According to r2SCAN+U+rVV10, Mn<sub>4</sub>NBr<sub>5</sub> (P-3m1, #164) has a heat of formation of -0.96 eV per atom.

At the PBEsol level, rocksalt LaSb (Fm-3m, #225) shows a density of states within about 0.2 eV of the Fermi energy of 0.150 states/eV per atom, a ⟨v<sub>F</sub>⟩ of 5.075 10⁵ m/s, a G<sub>VRH</sub> of 31.05 GPa, a VRH Young's modulus of 78.92 GPa, an elastic stiffness c11 of 144.0 GPa and an elastic stiffness c12 of 14.07 GPa.

According to LDA, α-Hf (at 6 gigapascals) has a density of states within about 0.2 eV of the Fermi energy of 0.791 states/eV per atom and a ⟨v<sub>F</sub>⟩ of 3.402 10⁵ m/s.

According to HSE06, HfCs<sub>2</sub>Cl<sub>6</sub> (Fm-3m, #225) has a calculated band gap of 5.53 eV. As measured, it has an optical gap of 5.6 eV (powder, photoluminescence excitation maximum of the intrinsic 375 nm emission).

According to r2SCAN+rVV10, Li2IrPt (R-3m) has a maximum plasma frequency over all directions of 8.33 eV and a difference between the maximum and minimum plasma frequencies of 7.21 eV.

According to PBE, Ac<sub>2</sub>CaSb<sub>4</sub> (P-4m2, #115) has a cell volume per atom of 35.9 Å3/atom.

At the r2SCAN+rVV10 level, InBF<sub>4</sub> (P4/nmm, #129) shows a cell volume per atom of 14.6 Å3/atom. In experiments on InBF4 (Pnma), the volume is 16.09 Å³/atom (diffraction).

At the r2SCAN+rVV10, for the best-conducting or the mean polarisation level, Zr<sub>4</sub>P<sub>3</sub>Te<sub>2</sub> (R-3m, #166) (wavelength: 633, thickness: 10) shows a lowest plasmon energy ħω_p (highest-conductivity or averaged polarization) of 18.66 eV.

According to r2SCAN, HfZr5 (Pmmm) has a mass density of 7.68 g/cm^3, an E<sub>hull</sub> (compound itself excluded from the hull) of 0 meV atom⁻¹, a cohesive energy of the solid of 5.82 eV per atom and an electronic density of states at the Fermi level N(E<sub>F</sub>) of 0.75 per eV per atom.

At the PBEsol+DMFT at 600 K with a fixed double counting, paramagnetic level, FeTiAs (Pnma, #62) (double counting: fixed, kelvin: 600) shows a charge gap of the paramagnetic DMFT solution of 0.0 eV, a DFT+DMFT mass enhancement factor of 1.4, a Sommerfeld coefficient γ per formula unit from DMFT of 10.5 mJ/(mol K²), a maximum single-axis long-lived local moment of the paramagnetic phase from DMFT of 0.4 Bohr magnetons and a max. local √⟨m_z²⟩ (DMFT) of 1.79 Bohr magnetons.

According to r2SCAN, AlIr<sub>2</sub>Ta (P4/mmm, #123) (remark: without LO-TO splitting) has a highest optical phonon frequency at Γ of 364 1/cm.

According to r2SCAN+rVV10, MoBaO<sub>3</sub>Cl<sub>2</sub> (P1, #1) has a heat of formation of -2.39 eV per atom.

At the r2SCAN level, AlCaSiN<sub>3</sub> (Cm, #8) shows a heat of formation of -1.50 eV per atom.

At the TPSS level, half-Heusler ZnLiAs (F-43m, #216) (biaxially strained by -1% in the (001) plane) shows a calculated E<sub>g</sub> (direct) of 0.803 eV. Measurements on unstrained ZnLiAs (F-43m) find a band gap of 1.5 eV (direct).

At the r2SCAN level, ReCaO<sub>3</sub> (Pnma, #62) shows a net magnetization μ_0M due to spin canting of 26.5 mT.

According to HSE06, ThMgTl<sub>2</sub>S<sub>4</sub> (C2/c, #15) has a calculated smallest direct gap of 2.67 eV.